## Lu$_{13}$Ni$_6$In (#166)
r2SCAN meta-GGA results
worst-axis ρ$_{0λ}$: 37.5 ×10⁻¹⁶ Ω m²

## rhombohedral Pt$_3$Te$_4$(0001)/cubic cobalt disilicide (111) interface
r²SCAN+rVV10 results
work of separation W$_{sep}$: 0.944 J m-2
shortest distance across the interface: 2.61 angstrom
contact potential difference (CPD): -0.486 eV

## Y$_4$P$_3$Te (#194)
r2SCAN meta-GGA results
centroid of the occupied Te 5p PDOS (E$_F$ = 0): -3.89 eV

## LiLa$_2$HO$_3$ (#71)
r2SCAN meta-GGA results
elastic constant C$_{44}$: 94.8 GPa
elastic constant C$_{55}$: 68.2 GPa
elastic constant C$_{66}$: 64.4 GPa

## Y$_2$BrCl$_2$ (#12)
r²SCAN + SOC results
r2SCAN+SOC band gap: 0.85 eV

## 1L-InSe supported on titanium carbide (100)
r²SCAN+rVV10 results
unrelaxed W$_{sep}$: 0.361 J m-2
interlayer distance: 3.212 angstrom
work function Φ of the contact: 4.638 eV
ΔE$_{vac}$ on adding the sheet: -0.033 eV

## samsonite (Ag$_4$MnSb$_2$S$_6$)
r2SCAN meta-GGA results
one-dimensional r.m.s. amplitude of vibration of silver atoms at 0 K: 0.056 angstrom
one-dimensional r.m.s. amplitude of vibration of manganese atoms at 0 K: 0.054 angstrom
one-dimensional r.m.s. amplitude of vibration of antimony atoms at 0 K: 0.041 angstrom
one-dimensional r.m.s. amplitude of vibration of sulfur atoms at 0 K: 0.055 angstrom

## non-crystalline B$_{25.8}$Al$_{7.5}$Si$_4$Mg$_{2.4}$O$_{60.3}$
r²SCAN+rVV10 results
remark: a learned potential made the glass
harmonic specific heat at 500 K: 1.14 J g⁻¹ K⁻¹
harmonic specific heat at 600 K: 1.23 J g⁻¹ K⁻¹

## yellow thallium iodide (010)/silicon carbide (111)B [F$\bar{4}$3m] interface
r²SCAN+rVV10 results
shortest distance across the interface: 2.58 angstrom

## LiBiPo2 (R-3m)
r²SCAN+rVV10 results
mean atomic volume: 31.2 Å³/atom

## C$_6$H$_4$Br$_2$S$_3$ (#14)
r²SCAN+rVV10 results
occupied Br 4p band center relative to the valence band maximum: -3.44 eV

## BaPtGe (#198)
the bands' velocities (r²SCAN, with PBEsol's spin-orbit correction) results
unscreened free-carrier plasma energy (r2SCAN meta-GGA, any SOC correction included): 2.30 eV

## Sc$_3$Pd$_3$Zn$_2$ (#193)
r2SCAN meta-GGA results
average net Bader charge per Sc atom: 1.47 e
average net Bader charge per Pd atom: -1.54 e
average net Bader charge per Zn atom: 0.12 e

## B2AsP (P-4m2)
r2SCAN meta-GGA results
mean atomic volume: 12.6 Å³/atom

## non-crystalline Hf–O–N (36.6 at.% Hf, 43.7 at.% O and 19.7 at.% N)
r²SCAN with HSE06's shift results
remark: a learned potential made the glass
theoretical Tauc gap: 3.54 eV
n at 633 nm: 2.345

## ZrIrP (#62)
r2SCAN meta-GGA results
solar absorptance at zero transmittance: 48 %
daylight transmission at 10 nm thickness: 18 %
width of the energy range where the principal components of Re ε differ in sign: 0.00 eV
mean imaginary part of the interband dielectric function from 800 to 2500 nm: 21

## Ag2ZnSnTe4 (I-4)
r2SCAN meta-GGA results
max. principal κ$_L$ (300 K, BTE, r2SCAN): 1.73 W/(m·K)
direction-averaged phonon thermal conductivity of the isotopically pure crystal at 300 K from the Boltzmann transport equation with r2SCAN: 1.73 W/(m·K)
relative weight of four-phonon processes in the scattering of heat-conducting phonons at 300 K (r2SCAN Boltzmann transport): 24.9 %
phonon mean-free-path at a normalised accumulated thermal conductivity of 0.5 at 300 K (Peierls–Boltzmann equation, r²SCAN): 114.5 nm
κ$_{lat}$ along the a axis at 300 K from the phonon Boltzmann equation in r2SCAN: 1.73 W/(m·K)
lattice thermal cond. κ$_{latt}$ ∥ b (T = 300 K, r2SCAN, Boltzmann eq.): 1.73 W/(m·K)

## RuGa$_3$ (#136)
HSE06 + SOC results
thermopower S (undoped, T = 600 K): 358 uV/K
thermopower S (undoped, T = 900 K): 298 uV/K

## B20 cobalt monogermanide
r2SCAN meta-GGA results
K$_0$: 153 GPa

## Li$_2$CoSn$_5$ (#5)
r2SCAN meta-GGA results
mass density: 5.85 g/cc
E$_{hull}$ (compound itself excluded from the hull): 141 meV atom⁻¹
cohesive energy of the solid: 3.05 eV atom⁻¹
density of states at the Fermi level: 0.22 per eV per atom

## Sr3Fe2GaO9 (P-3m1)
HSE06 hybrid DFT results
theoretical electronic band gap: 0.00 eV

## InTiVI$_6$ (#5)
r²SCAN+U+rVV10 shifted to the HSE06 gap results
n$_a$(589 nm): 2.20
b-axis refractive index at 589 nm: 2.30
RI at 589 nm (along c): 2.34

## Ir$_2$Cu$_3$ (#166)
GGA-PBEsol results
K$_0$: 238 GPa

## HfRhGa (#189)
r2SCAN meta-GGA results
plasma frequency: 2.64 eV
rms band velocity at the Fermi level: 2.41 ×10⁵ m/s
ρ$_{0λ}$ product: 20.3 ×10⁻¹⁶ Ω m²
minimum plasma frequency: 2.29 eV
highest plasma frequency ω$_p$ in any direction: 3.23 eV
resistivity × MFP along the best axis: 14.5 ×10⁻¹⁶ Ω m²

## Cs$_2$Rb$_2$ZnBi$_2$ (#166)
r²SCAN shifted to the HSE06 gap + SOC results
long-wavelength refractive index: 2.51
optical dielectric constant: 6.32
n(589 nm): 2.89
long-wavelength refractive-index anisotropy: 0.616
Δn(589 nm): 0.870
optical absorption edge at 1 μm⁻¹ (direct transitions only): 1.39 eV

## amorphous In83W17 oxide
r²SCAN+rVV10 results
remark: a learned potential made the glass
ρ: 7.02 g/cc

## double perovskite Sr$_2$CeIrO$_6$
HSE06 hybrid DFT results
theoretical electronic band gap: 1.27 eV
lab value: band gap = 0.3 eV (activation fit to high-temperature resistivity)

## GaAs0.5625Sb0.4375/AlP on GaAs(110)
HSE06 + SOC results
conduction band discontinuity ΔE$_c$ (positive if higher in AlP): -0.255 eV
valence band discontinuity ΔE$_v$ (positive if higher in GaAs$_{0.5625}$Sb$_{0.4375}$): 1.55 eV
theoretical band gap E$_g$ of GaAs$_{0.5625}$Sb$_{0.4375}$: 0.752 eV
theoretical band gap E$_g$ of AlP: 2.05 eV

## BiSbSiO$_5$ (#8)
MACE-MPA-0+D3(BJ) (machine-learned potential) results
mean atomic volume: 13.9 Å³/atom

## Ba$_2$Zr$_7$O$_{16}$ (#148), interstitial H (H$_{\mathrm{i}}$)
r²SCAN with HSE06 band edges results
charge-state transition level (1-/1+) referenced to the VBM: 3.90 eV
charge-state transition level (1-/1+) under the CBM: 1.53 eV

## Mg$_2$AlO$_2$(BO$_3$) (#55)
r2SCAN meta-GGA results
splitting of the top two valence bands: 0.03 eV

## HfAgAu4 (C2/m)
r2SCAN meta-GGA results
worst-axis ρ$_{0λ}$: 15.3 ×10⁻¹⁶ Ω m²